Calculated properties

CsAsP2O8 (space group P-3) by r2SCAN -> effective mass of electrons in the (001) plane 1.4 m_0, effective electron mass in the c direction 2.4 m_0
SiO2 (space group Ibam), holes by HSE06 + spin-orbit coupling -> peak relaxation-time-normalized power factor at 300 K 20 ×10¹⁰ W/(m K² s), peak relaxation-time-normalized power factor at 600 K 27 ×10¹⁰ W/(m K² s), peak relaxation-time-normalized power factor at 900 K 28 ×10¹⁰ W/(m K² s)
Ru3Pd on amorphous HfO2 by r2SCAN with HSE06 band edges (remark: a learned potential made the glass; doubtful) -> hole Schottky barrier 3.474 eV
HfO2 (space group Pca21), interstitial H next to interstitial H by HSE06 -> binding energy (isolated defects minus complex) for Fermi level at the host's own trapped hole's level -0.11 eV, binding energy (isolated defects minus complex) for E_F = E_v + E_g/2 -0.11 eV, binding energy (isolated defects minus complex) for n-type limit, E_F = E_c 0.31 eV, binding energy (isolated defects minus complex) for neutral defects 3.20 eV
Al(TeO3)F (space group P2_1/c), conduction electrons by HSE06 + spin-orbit coupling -> thermoelectric power (TEP) at 600 K with doping of 1e+18 per cubic centimetre -741 uV/K, thermoelectric power (TEP) at 600 K with doping of 1e+19 per cubic centimetre -543 uV/K, thermoelectric power (TEP) at 600 K with doping of 1e+20 per cubic centimetre -346 uV/K, thermoelectric power (TEP) at 600 K with doping of 1e+21 per cubic centimetre -157 uV/K
BaAuSn2Ge (space group I4mm) by r2SCAN -> absorption cross section per particle volume (C_abs/V) for a small sphere immersed in water, 400 to 700 nm 13 μm²/μm³, absorption cross section per particle volume (C_abs/V) for a small sphere immersed in water, 700 to 1350 nm 4.1 μm²/μm³
BaPd4B (space group Pnma) by r2SCAN -> K_0 105 GPa
C13H17I2N5O2Pt (space group P-1) by r2SCAN+D3(BJ) -> electron effective mass 3.85 m_0
VMo3N4 (10-11) (space group P6_3mc) by r2SCAN -> surface energy σ 2.3 J/m2
TaMn3Pt12 (space group P4/mmm) by r2SCAN -> NN Mn–Pt separation 2.73 angstrom, closest Pt–Pt contact distance 2.76 angstrom, NN Ta–Pt separation 2.76 angstrom
Pt8Ge (space group I4/mmm) by r2SCAN -> volume per atom 15 Å3/atom
C2H5N5 (space group P3_1) by r2SCAN+rVV10 shifted to the HSE06 gap -> long-wavelength refractive index 1.69, electronic contribution to the dielectric constant 2.85, refractive index n (λ = 589 nm) 1.71, optical birefringence (λ → ∞) 0.117, birefringence (λ = 589 nm) 0.123, V_d 49
Eu2F5 (space group C2/c) by r2SCAN -> electronic density of states at the Fermi level N(E_F) 1.51 per eV per atom
SrScIn (space group P63/mmc) by r2SCAN -> Sr 4d partial density of states at the Fermi level per eV per Sr atom 0.14, Sc 3d partial density of states at the Fermi level per eV per Sc atom 0.19, In 5s partial density of states at the Fermi level per eV per In atom 0.002, In 5p partial density of states at the Fermi level per eV per In atom 0.074
Sr2Ir2AlSi (space group P4mm), (001) biaxial strain, ε = -4.5% by HSE06 (remark: without LO-TO splitting) -> ω_max(Γ) 407 cm⁻¹
BaCu2SnS2Se2 (space group C2) by PET-OMAD-S (machine-learned potential) (remark: without LO-TO splitting) -> ω_max(Γ) 342 cm⁻¹
C4H14CaN2O7 (space group P-1), positive charge carriers (holes) by HSE06 + spin-orbit coupling -> peak relaxation-time-normalized power factor at 300 K 11 ×10¹⁰ W/(m K² s), peak relaxation-time-normalized power factor at 600 K 15 ×10¹⁰ W/(m K² s), peak relaxation-time-normalized power factor at 900 K 15 ×10¹⁰ W/(m K² s)
LiBiS2 (space group R-3m), (0001) biaxial strain, ε = -0.75% by LDA -> E_strained − E_unstrained 0.927 meV atom⁻¹, mean in-plane normal stress in the tension-positive convention -0.870 GPa
BiPoI (space group P3m1) by r2SCAN+rVV10 -> 6s orbital population per Bi atom (occupied states) 2.0, DOS-weighted average of E − E_VBM over occupied Bi 6s states -10.56 eV, 6p orbital population per Bi atom (occupied states) 2.6, 6p orbital population per Po atom (occupied states) 4.1, DOS-weighted average of E − E_VBM over occupied Po 6p states -2.02 eV, 5p orbital population per I atom (occupied states) 5.3
YBiO (space group I4/mmm) by r2SCAN+rVV10 -> formation energy per atom -2.4 eV atom⁻¹
InSb2Se (space group C2/m), positive charge carriers (holes) by r2SCAN + spin-orbit coupling (remark: The undoped crystal's own electrons and holes change the coefficient by 10 μV/K or more up to 10¹⁹ per cm³ at 300 K, up to 10²⁰ at 600 K and up to 10²⁰ at 900 K, and the second set's often at heavier doping and lower temperature too. Those values hang on the overlap, and on giving electrons and holes the same relaxation time. r2SCAN can close a real gap. HSE06 gives these bands a gap of 0.17 eV) -> thermoelectric power (TEP) at 300 K with doping of 1e+18 per cubic centimetre 33 uV/K, thermoelectric power (TEP) at 300 K with doping of 1e+19 per cubic centimetre 91 uV/K, thermoelectric power (TEP) at 300 K with doping of 1e+20 per cubic centimetre 87 uV/K, thermoelectric power (TEP) at 300 K with doping of 1e+21 per cubic centimetre 18 uV/K
C9H6S2 (space group P-1) by r2SCAN+rVV10 -> formation energy per atom 0.1 eV atom⁻¹
SrAl2Te4 (space group I422) by HSE06 -> calculated lowest direct bandgap 2.32 eV, calculated E_g (with SOC) 1.93 eV, calculated smallest same-k valence-to-conduction gap with SOC 2.30 eV
D0a MoNi3 by SevenNet-0 (machine-learned potential) -> volume per atom 12 Å3/atom [experimental value: volume = 11.90 Å³/atom (diffraction)]
Er(OH)3 (space group P63/m) by r2SCAN shifted to the HSE06 gap (remark: 4f levels left out) -> photon energy at which the direct absorption coefficient reaches 1 μm⁻¹ 5.57 eV, calculated absorption onset energy minus bandgap 0.06 eV, photon energy at which the direct absorption coefficient reaches 10 μm⁻¹ 6.62 eV, direct absorption coefficient at 589 nm 0.00 per μm, ideal solar cell efficiency for a 0.5 μm thick absorber with direct absorption only 0.0 %
platinum digermanide (space group Pnnm), dilute Cu impurity by r2SCAN (remark: it replaces Pt; with a chemical potential of -1.02 eV for the replaced atom) -> enthalpy of solution from the pure element 0.44 eV
SrIrO3 (space group C2/c) by r2SCAN -> width of the energy range where the principal components of Re ε differ in sign 1.15 eV, ⟨ε_2^inter⟩ (800–2500 nm) 0.41
Rb4K2SbAs (space group P-6m2) by r2SCAN+rVV10 -> effective mass of electrons in the (001) plane 0.19 m_0, effective electron mass in the c direction 0.14 m_0
rhombohedral lanthanum aluminum oxide (space group R-3c), interstitial Cu (Cu_i) diffusion, 2+ charge state, unpaired electrons: 1 by HSE06 -> migration energy (E_m) for three-dimensional transport 1.97 eV
Ba2Pd6SiB (space group R-3m) by r2SCAN -> Ba 5d partial density of states at the Fermi level per eV per Ba atom 0.42, Pd 4d partial density of states at the Fermi level per eV per Pd atom 0.32, Si 3p partial density of states at the Fermi level per eV per Si atom 0.85, B 2p partial density of states at the Fermi level per eV per B atom 0.74
BaBiSe2F (space group P4/nmm), positive charge carriers (holes) by HSE06 + spin-orbit coupling -> peak relaxation-time-normalized power factor at 300 K 12 ×10¹⁰ W/(m K² s), peak relaxation-time-normalized power factor at 600 K 19 ×10¹⁰ W/(m K² s), peak relaxation-time-normalized power factor at 900 K 30 ×10¹⁰ W/(m K² s)
SrInTaO5 (space group C2/c) by r2SCAN -> V_zz at the Sr nucleus 9.90 ×10²¹ V/m², EFG asymmetry parameter η at the Sr site 0.25, absolute value of the nuclear quadrupole coupling constant of strontium 73.0 MHz, highest nuclear quadrupole resonance frequency of strontium 12.1 MHz, V_zz at the In nucleus 6.03 ×10²¹ V/m², EFG asymmetry parameter η at the In site 0.24